HISS predicts that ZnSc3N (space group P6_3/m) has a mean density of states in a window of roughly ±0.2 eV centred on E_F of 0.139 states/eV per atom.
r²SCAN+rVV10 gives P63/mmc Ti3Al(0001) on Pm-3m ScPd3(111) a work of separation of 4.45 J/m2, a shortest film–substrate distance of 2.68 Å and a Φ(film) − Φ(substrate) of -0.108 eV.
r2SCAN meta-GGA predicts that the (041) surface of Gd2Ni2In (space group Cmmm) has a work function of 3.44 eV.
r2SCAN meta-GGA predicts that ScMgRuCu (space group F-43m) has a reflectance at 450 nm of 48 %, a reflectance at 550 nm of 54 %, a reflectance at 633 nm of 57 % and a reflectance at 650 nm of 57 %.
HSE06 hybrid DFT predicts that Fe2LaSrO6 (space group R32) has a maximum absolute site-projected moment within Fe spheres of 3.80 μ_B and a maximum absolute site-projected moment within O spheres of 0.13 μ_B.
r²SCAN with HSE06 band edges gives interstitial Mo in ZrO2 (space group P4_2/nmc) (remark: further charges may be stable) a ZPL of the conduction-band-to-defect transition (initial charge state +3) of 3.06 eV, a structural relaxation energy after a defect of charge +3 captures an electron of 0.75 eV, an average vibrational quantum for electron capture by a centre of charge +3 of 61 meV, a lower-bound Huang-Rhys factor for capture of an electron by the defect with charge +3 of 12.3, a classical energy barrier to non-radiative electron capture by the defect in charge state +3 of 1.76 eV and a peak emission energy E_em for electron capture at charge +3 (if radiative) of 2.30 eV.
Measurements on GaNaSi2O6 (C2/c) find a volume of 10.41 Å³/atom (190 K, diffraction). r2SCAN meta-GGA predicts that Ga-jadeite (GaNaSi2O6) has a mean atomic volume of 10.4 Å³ per atom.
r²SCAN+rVV10 gives NpO5Se (space group P2_1/m) a nearest-neighbour bond length d(Se–O) of 1.71 Å and a nearest-neighbour bond length d(Np–O) of 1.75 Å.
r2SCAN meta-GGA predicts that Lu2CaK7B15O30 (space group R32) has an electron occupation of the 3p subshell per potassium atom of 6.0, an occupied K 3p band centre relative to the VBM of -11.46 eV, an electron occupation of the 5d subshell per lutetium atom of 1.2, an occupied Lu 5d band centre relative to the VBM of -2.75 eV, an electron occupation of the 4f subshell per lutetium atom of 14 and an occupied Lu 4f band centre relative to the VBM of -1.09 eV.
r²SCAN+U gives USrLi2Cl8 (space group Cmmm) an effective mass of electrons along the crystallographic b axis of 2.9 m0.
r²SCAN + spin-orbit coupling predicts that InNi9La2 (space group Cmmm) has a local orbital moment on La for spin quantisation along the c axis of -0.003 μ_B.
r2SCAN meta-GGA predicts that SnSr2Si2 (space group Cmmm) has a single-crystal elastic constant C44 of 26.6 GPa, a single-crystal elastic constant C55 of 41.6 GPa and a single-crystal elastic constant C66 of 23.3 GPa.
r²SCAN+rVV10 gives C30H26CuN4O4 (space group P-1) an opposite-spin valence band edge below the VBM of 0.28 eV and an opposite-spin conduction band edge above the CBM of 1.45 eV.
r2SCAN meta-GGA gives the inner-shell 1s electrons of N atoms in VTiN2 (space group P4/mmm) (reference: TiN, in space group 225) a XPS binding energy referenced to E_F of 397.00 eV, a core-level ΔE_b of -0.17 eV, a core-level shift excluding final-state screening of -0.15 eV and a screening contribution to ΔE_B of -0.02 eV.
r2SCAN meta-GGA gives Sn4Rh5Ba2 (space group Fmmm) an avg. Bader charge (Ba) of 1.30 e, an avg. Bader charge (Rh) of -0.78 e and an avg. Bader charge (Sn) of 0.32 e.
PET-OMat-S (machine-learned potential) predicts that Nb4GePN2 (space group P-6m2) has a lowest optical phonon frequency at Γ (imaginary shown as negative) of 94.35 cm-1.